1. scheelite holmium orthovanadate: r²SCAN average self-force constant of Ho 200 N/m, average self-force constant of V 722 N/m, average self-force constant of O 238 N/m
2. Y2CoPdO6 [P21/c]: r²SCAN+U effective mass of electrons 3.90 m₀
3. a-Si–N–H (64 at.% Si, 31 at.% N and 5 at.% H, 2.608 g/cm3): r²SCAN+rVV10 (remark: a learned potential made the glass) minimum thermal conductivity at 300 K (Cahill-Pohl model) 1.3 W/(m K), high-temperature minimum thermal conductivity (Cahill model) 1.7 W/(m K), longitudinal sound velocity v_l 8.55 km s⁻¹, shear wave speed 4.90 km s⁻¹
4. LiCo₄CuSi₂ [P4/mmm]: r²SCAN crystallographic density D_x 7.35 g/cc, energy relative to competing phases 79 meV atom⁻¹, cohesive energy of the solid 4.44 eV atom⁻¹, total density of states (TDOS) at E_F 0.46 per eV per atom
5. gamma-CaP2O6 [Cc]: r²SCAN elastic modulus c11 108 GPa, elastic modulus c12 50.0 GPa, elastic modulus c13 45.1 GPa, elastic modulus c22 136 GPa, elastic modulus c23 47.6 GPa, elastic modulus c33 84.4 GPa
6. Ba₄Ga₅ [P6₃/mmc]: r²SCAN worst-axis resistivity scaling figure of merit ρ_0 × λ 39.4 ×10⁻¹⁶ Ω m²
7. tetradymite (Bi2Te2S) [R-3m], +1.12% shear strain between [1-100] and [0001]: LDA strain energy E_s 0.303 meV atom⁻¹, shear stress σ_s 0.293 GPa
8. TiMnRuSi [F-43m], neutral titanium-on-manganese antisite (TiMn), relative to the pure elements, supercell of 32 atoms: r²SCAN defect formation energy 0.23 eV
9. YGe [Pnma], (100) facet, 15.8 Å thin film: HSEsol calculated band gap 0.00 eV [measured: bulk YGe (Cmcm): band gap 0 eV (metallic, no gap)]
10. Ta₆FeIn [Pm-3]: r²SCAN largest local spin moment inside an integration sphere 2.53 μ_B
11. K₄HCl₃ [Cmmm]: r²SCAN+rVV10 average volume of potassium atoms by Bader partitioning 22.3 Å3, average volume of hydrogen atoms by Bader partitioning 25.9 Å3, average volume of chlorine atoms by Bader partitioning 38.6 Å3
12. CsLiPu2Se4 [Cmcm]: r²SCAN+rVV10 largest local spin moment inside an integration sphere 4.81 μ_B
13. ZnSe/Ge interface on ZnS₀.₆₂₅Te₀.₃₇₅(110): HSE06+SOC (remark: this method failed a lab check: barrier for electrons) conduction band offset of Ge with respect to ZnSe -0.069 eV [measured: the interface of Ge with ZnSe: conduction band offset 0.51 eV (in size, average value, amorphous and crystalline Ge, photoemission)]
14. MoSi2-type Au₂Al: RPA@r²SCAN E_form -0.32 eV atom⁻¹ [measured: Au2Al (phase not stated): formation enthalpy -25 kcal/mol (298 K)]
15. alpha-quartz germanium dioxide [P3₁21], fluorine atom occupying an oxygen lattice site next to an yttrium atom occupying a germanium lattice site (FO–YGe): HSE06 (remark: shallow levels aren't counted) lower limit of the stable charge-state range -2 e
16. LuAP (LuAlO₃) [Cmcm]: r²SCAN shifted to the HSE06 gap long-wavelength refractive index 1.82, ε_∞ 3.29, n(589 nm) 1.84, long-wavelength birefringence 0.012, birefringence at 589 nm 0.012, V-number 55 [measured: LuAlO3 (Pnma): refractive index 1.94 (single crystal, at 365 nm, Ce-activated)]
17. P-3m1 MgCl2(0001) on Pnnm RuAs2(001): r²SCAN+rVV10 ideal work of separation 0.234 J m⁻², shortest interfacial contact distance 3.01 Å, interface dipole barrier -0.725 eV
18. MnRu3 [P63/mmc], (10-10) surface: r²SCAN WF 4.61 eV
19. CrFe₂Zn [Cmmm]: r²SCAN E_form 0.16 eV atom⁻¹
20. ErCuSn [P6₃/mmc]: r²SCAN N_5d(E_F) of Er in states/(eV·Er atom) 0.53, N_3d(E_F) of Cu in states/(eV·Cu atom) 0.086, N_5s(E_F) of Sn in states/(eV·Sn atom) 0.008, N_5p(E_F) of Sn in states/(eV·Sn atom) 0.16
21. RbTlAu₂S₂ [Amm2]: r²SCAN+rVV10 ⟨q_Bader⟩(Rb) 0.81 e, ⟨q_Bader⟩(Tl) 0.60 e, ⟨q_Bader⟩(Au) -0.01 e, ⟨q_Bader⟩(S) -0.69 e
22. beta-zinc diphosphide [P2₁/c]: r²SCAN mean static relative permittivity ε_s 10.1, average polar phonon energy 30 meV, ⟨ħω_ph⟩ 33 meV [measured: static permittivity 10.1 (along b)]
23. ZrPd₄Au₇ [P-1]: r²SCAN free-carrier plasma frequency 4.09 eV, v_F,rms 5.46 ×10⁵ m/s, λ × ρ_0 17.4 ×10⁻¹⁶ Ω m², lowest free-carrier plasma energy 3.73 eV, maximum plasma frequency 4.59 eV, ρλ along the most favorable axis 14.1 ×10⁻¹⁶ Ω m²
24. CoSF [P2/m]: r²SCAN rate of change of the band gap with pressure -7.3 meV/GPa, calculated volumetric deformation potential of the energy gap 0.69 eV, calculated direct band gap deformation potential ∂E_g,dir/∂ln V 0.66 eV, volume dependence of the magnetic moment, ∂ln m/∂ln V 0.19, bulk modulus under hydrostatic loading 94.3 GPa
25. GaAlSb₂ [R3m], (01-18) facet, top layer GaAlSb₂, then GaAlSb₂, from the bulk band edges: HSE06 surface ionisation energy 4.98 eV
26. RbSr(CO₃)F [P-6m2]: r²SCAN one-dimensional rms displacement of Rb atoms at 0 K 0.051 Å, one-dimensional rms displacement of Sr atoms at 0 K 0.041 Å, one-dimensional rms displacement of C atoms at 0 K 0.056 Å, one-dimensional rms displacement of O atoms at 0 K 0.070 Å, one-dimensional rms displacement of F atoms at 0 K 0.080 Å
27. C₄H₁₄F₆N₂O₆P₂U₂ [P2₁/c]: r²SCAN+rVV10 N 2p orbital occupancy per atom 3.1, N 2p-band center vs. VBM (occupied states) -8.40 eV, H 1s orbital occupancy per atom 0.6, H 1s-band center vs. VBM (occupied states) -6.88 eV, U 6d orbital occupancy per atom 1.2, U 6d-band center vs. VBM (occupied states) -6.20 eV
28. ZrSiO4 [I41/amd], N on O's site: HSE06 metastable (+2/+3) triple donor level above the valence band 0.74 eV, metastable (+2/+3) triple donor level below the conduction band 5.71 eV
29. CsSnVBr₆ [P312], 119Sn Mössbauer spectroscopy: r²SCAN+rVV10 Sn Mössbauer isomer shift with respect to CaSnO₃ or SnO₂ 3.38 mm/s, Sn quadrupole splitting -0.13 mm/s, electric field gradient (EFG) V_zz at tin nuclei 1.56 ×10²¹ V/m², EFG asymmetry parameter η at the Sn site 0.00
30. V₆GaIr [F4₁32], 2/2 superlattice: OFR2 N(E) within ~0.4 eV of E_F 1.007 states/eV per atom
31. Rb₂CuI₂Cl₂ [Cmce]: r²SCAN+U+rVV10 formation energy relative to the convex hull 21 meV atom⁻¹, crystallographic density D_x 4.04 g/cc, formation energy per atom including spin-orbit coupling -1.360 eV atom⁻¹
32. RhSbSe [P2₁3]: r²SCAN+SOC valence-band spin splitting Δ_v 72 meV, conduction band spin-splitting energy 17 meV